Simulation summary

HSE06 gives orthorhombic B8CaNb2Sr (Immm, No. 71) a DOS within ~0.4 eV of EF of 0.240 states/eV per atom.
r²SCAN predicts that monoclinic Pt2Sn2TiZr (Pm, No. 6) has a ΔE_hull of 12 meV/atom, a cohesive energy of 5.74 eV/atom, a calculated density of 10.25 g cm⁻³ and a formation energy E_f calculated with spin–orbit coupling (SOC) of -1.028 eV/atom.
rev-vdW-DF2 gives hexagonal BiISe (P6_3mc, No. 186) a GH of 11.66 GPa, an E_VRH of 29.66 GPa, an elastic stiffness constant C11 of 49.45 GPa, an elastic stiffness constant C12 of 19.23 GPa, an elastic stiffness constant C13 of 11.23 GPa and an elastic stiffness constant C33 of 25.90 GPa.
r²SCAN+U+rVV10 gives theophrastite (H2NiO2) a largest magnetic moment from the spin density integrated over an atomic sphere of 1.72 Bohr magnetons. In the lab, it shows an ordered moment of 2 μB (beta, brucite type, powder, for Ni, neutron diffraction).
r²SCAN predicts that rhombohedral Au5MnY3 (R-3, No. 148) has an average frequency weighted by the Y partial VDOS of 129 cm-1, an average frequency weighted by the Mn partial VDOS of 147 cm-1 and an average frequency weighted by the Au partial VDOS of 72 cm-1.
PBEsol+D3(BJ) gives a neutral Bi vacancy (site 1 of 2) in CsRbMg2Bi2 (P4mm) (24-atom cell, from the pure elements) (remark: doubtful: it includes the strain energy of another functional's geometry) an E_f of 3.03 eV.
r²SCAN gives monoclinic Ag2GaSn (P2_1/m, No. 11) an interband ε2 at 3 eV of 9.6 and an interband ε2 at 5 eV of 3.6.
r²SCAN+rVV10 gives orthorhombic CaBr2 (100)/cubic InP (111)B an interfacial work of separation of 0.551 J m⁻², a minimum interfacial distance of 2.76 Å and an interface dipole potential step ΔV of -0.0807 eV.
r²SCAN+rVV10 predicts that cubic BaMoO3 (111)/β-TeO3 (0001) has a minimum interfacial distance of 1.75 Å and an interface dipole potential step ΔV of -2.32 eV.
r²SCAN+U predicts that FeInF5 (Immm) has an average spin moment ms per Fe site including the moments it induces of 4 Bohr magnetons.
r²SCAN+rVV10 gives trigonal La2O3 (0001)/cubic Fe (111) (remark: this method missed its lab check) a static dielectric constant κ of the film's parent bulk crystal perpendicular to the interface of 24.9 and a bulk-crystal electronic permittivity of the film material in the film's out-of-plane direction of 4.42.
r²SCAN gives orthorhombic CuIr2Zn8 (Immm, No. 71) a spectral width of the hyperbolic regime of 0.00 eV and an avg. Im ε_inter for λ from 800 to 2500 nm of 40.